Q: What does PBEsol give for HfO2: polar orthorhombic HfO2 with 2 O, 1 Zr and 2 H added, and 1 Hf removed, in charge state +2, structure 4dcd9a?
A: The E_rel (start = 0) is -1.16 eV.

Task: estimate the HSE06 result for TlScS₂ (P6₃/mmc).
Answer: calculated bandgap energy 1.44 eV
In experiments on it, the band gap is 1.51 eV (optical).

Q: What does r²SCAN give for the (201̄) Ba₂Pd₂In surface (C2/c)?
A: The γ_surf is 0.60 J m-2.

Q: What does isotropic Eliashberg theory in PBEsol give for Ra₂AuPb (Fm3̄m)?
A: The superconducting Tc within the isotropic approximation to Eliashberg theory is 0.4 K.

Task: estimate the MACE-MPA-0 (machine-learned potential) result for TaNbW₂ (P4/mmm).
Answer: K0 284 GPa

Task: estimate the r2SCAN+rVV10 result for CuCdSbSe₄ (I4̄).
Answer: theoretical density 5.63 g/cc, formation energy ΔEcp relative to the most competing phases 69 meV/atom and cohesive energy per atom 3.02 eV per atom

Task: estimate the PBEsol result for ScGaAl₂N₄ (P4̄2m).
Answer: atomic volume 11.6 A^3/atom

Q: What does r²SCAN give for K₂COS₂·2H₂O (C2)?
A: The atomic volume is 16.0 A^3/atom.

Task: estimate the PBE+D3(BJ) result for a 2D sheet of BiSbTe₃ (R3̄m) (3 layers).
Answer: mean nearest-neighbor separation 3.059 Å, separation of the outermost nuclei along the surface normal 27.68 Å and mean interlayer d-spacing 10.11 Å

Task: estimate the optB88-vdW result for MgPd (Pm-3m) (on the lattice of MgAu).
Answer: K0 57 GPa

Task: estimate the r²SCAN result for double perovskite Na₂TiTeO₆.
Answer: formation energy per atom -2.11 eV per atom

Q: What does r²SCAN give for Ca₂IrH₆ (Fm3̄m)?
A: The formation energy per atom is -0.67 eV per atom.

Q: What does PBE give for face-centered cubic Al (+1% uniaxial strain along [001])?
A: The atomic volume is 16.5 A^3/atom.
In the lab, unstrained Al (Fm-3m) shows a volume of 16.60 Å³/atom (diffraction).

Task: estimate the r²SCAN result for NbMo₂O₈ (Cm).
Answer: atomic volume 13.8 A^3/atom

Task: estimate the WC result for LiBaF3 (Pm-3m) (+3% uniaxial strain along [001], other dimensions held).
Answer: calculated bandgap energy 6.36 eV
As measured, unstrained LiBaF3 (Pm-3m) has a band gap of 9.8 eV.

Task: estimate the PBEsol result for RhGa (P213).
Answer: K0 196 GPa

Task: estimate the r2SCAN+rVV10 result for B₄Se₃S₃I₂ (P6₃/m) (no spin).
Answer: atomic volume 26.4 A^3/atom

Task: estimate the PBEsol result for rock-salt KCl (at 8 GPa) (remark: doubtful).
Answer: electron effective mass 0.56 m0
In experiments on KCl (Fm-3m) at ambient pressure, the electron mass is 0.9 m_e (polaron mass, approximate, cyclotron resonance).

Q: What does PBEsol give for MgZn₂O₃ (I4̄m2) (+4.5% uniaxial strain along [001], other dimensions held)?
A: The calculated bandgap energy is 1.27 eV.
In the lab, MgZn2O3 (alloy, P63mc) shows a band gap of 3.99 eV (film, optical transmission).

Task: estimate the PBEsol result for HfSiC₂ (P4̄m2).
Answer: atomic volume 12.9 A^3/atom

Task: estimate the PBEsol result for HfMnFe (Imma).
Answer: theoretical density 11.84 g/cc and density of states at the Fermi level 0.88 per eV per atom

Task: estimate the HSE06 result for CsInSiS4 (C2).
Answer: calculated lowest direct bandgap 4.24 eV

Q: What does a learned potential, quasi-harmonic to first order, on a structure that the potential relaxed and DFT didn't give for MoAl₃B₈ (Fmmm)?
A: The thermal expansion coefficient along the c axis at room temperature from a machine-learned potential is 13.8 ppm/K.

Task: estimate the r²SCAN result for FeCr₄VS₈ (P2/m).
Answer: theoretical density 4.02 g/cc, formation energy ΔEcp relative to the most competing phases 32 meV/atom and cohesive energy per atom 4.36 eV per atom